We ran r2SCAN+U on CuF6Ni in P2_1/c and found that its largest atomic moment is 1.15 μB, its magnetisation is 0.13 T and its lead of parallel spins over the best other order is -54 meV per magnetic atom.
When Cu2S4Ta in I-42m is calculated with r2SCAN+rVV10, the largest atomic moment is 0.15 μB, the magnetisation is 0.00 T, the size of the spin polarisation at Fermi level is 0.0 % and the lead of parallel spins over the best other order is -3 meV per magnetic atom.
We ran r2SCAN+U on CaO8V2Y2 in P-42_1m and found that its largest atomic moment is 0.71 μB, its magnetisation is 0.00 T and its lead of parallel spins over the best other order is -47.7 meV per magnetic atom.
When Ti3VN4 in Pm-3m is calculated with r²SCAN, the largest atomic moment is 1.54 μB, the magnetisation is 0.00 T, the size of the spin polarisation at Fermi level is 0.0 % and the lead of parallel spins over the best other order is -223 meV per magnetic atom.
When Ca2F2MnSb2Zn in Pccm is calculated with r²SCAN, the largest atomic moment is 4.00 μB, the magnetisation is 0.00 T and the lead of parallel spins over the best other order is -279 meV per magnetic atom.
We ran r²SCAN on MoNbO6Sr2 in P2_1/c and found that its largest atomic moment is 1.08 μB, its magnetisation is 0.00 T, its size of the spin polarisation at Fermi level is 4 % and its lead of parallel spins over the best other order is -253 meV per magnetic atom.
We ran r²SCAN on stannite-type CuInMn2Se4 in I-42m and found that its largest atomic moment is 4.23 μB, its magnetisation is 0.00 T and its lead of parallel spins over the best other order is -83 meV per magnetic atom.
We ran r²SCAN on Ag3F12K5 in C2/m and found that its largest atomic moment is 0.81 μB, its magnetisation is 0.00 T and its lead of parallel spins over the best other order is -58 meV per magnetic atom.
When cubic F6MnRb2 is calculated with r2SCAN+U (remark: the magnetic order is undecided), the largest atomic moment is 2.50 μB, the magnetisation is 0.23 T and the lead of parallel spins over the best other order is 0.0 meV per magnetic atom.
When La3Po4 in I4_1/amd is calculated with r²SCAN (remark: the magnetic order is undecided), the largest atomic moment is 0.13 μB, the magnetisation is 0.03 T, the size of the spin polarisation at Fermi level is 35 % and the lead of parallel spins over the best other order is 3 meV per magnetic atom.
We ran r²SCAN on TiMnGe in P-62m and found that its largest atomic moment is 3.37 μB, its magnetisation is 0.66 T and its size of the spin polarisation at Fermi level is 23 %.
When BaCuF4 in R-3 is calculated with PBE, the largest atomic moment is 0.70 μB, the magnetisation is 0.12 T and the lead of parallel spins over the best other order is 7 meV per magnetic atom.
We ran r2SCAN+U on MnO2 in Cmcm and found that its largest atomic moment is 2.39 μB, its magnetisation is 0.00 T and its lead of parallel spins over the best other order is -19 meV per magnetic atom. As measured, MnO2 (rutile, P42/mnm) has an ordered moment of 2.34 μB (for Mn, neutron scattering).
When As2HfMn in Pnnm is calculated with r²SCAN, the largest atomic moment is 4.06 μB, the magnetisation is 0.63 T, the size of the spin polarisation at Fermi level is 10 % and the lead of parallel spins over the best other order is 8 meV per magnetic atom.
We ran PBE on Mn3S14 in P-1 and found that its largest atomic moment is 2.59 μB, its magnetisation is 0.00 T, its size of the spin polarisation at Fermi level is 0.0 % and its lead of parallel spins over the best other order is -38 meV per magnetic atom.
We ran r²SCAN on CFeMn in P2/m and found that its largest atomic moment is 2.30 μB, its magnetisation is 1.77 T, its size of the spin polarisation at Fermi level is 41 % and its lead of parallel spins over the best other order is 41 meV per magnetic atom.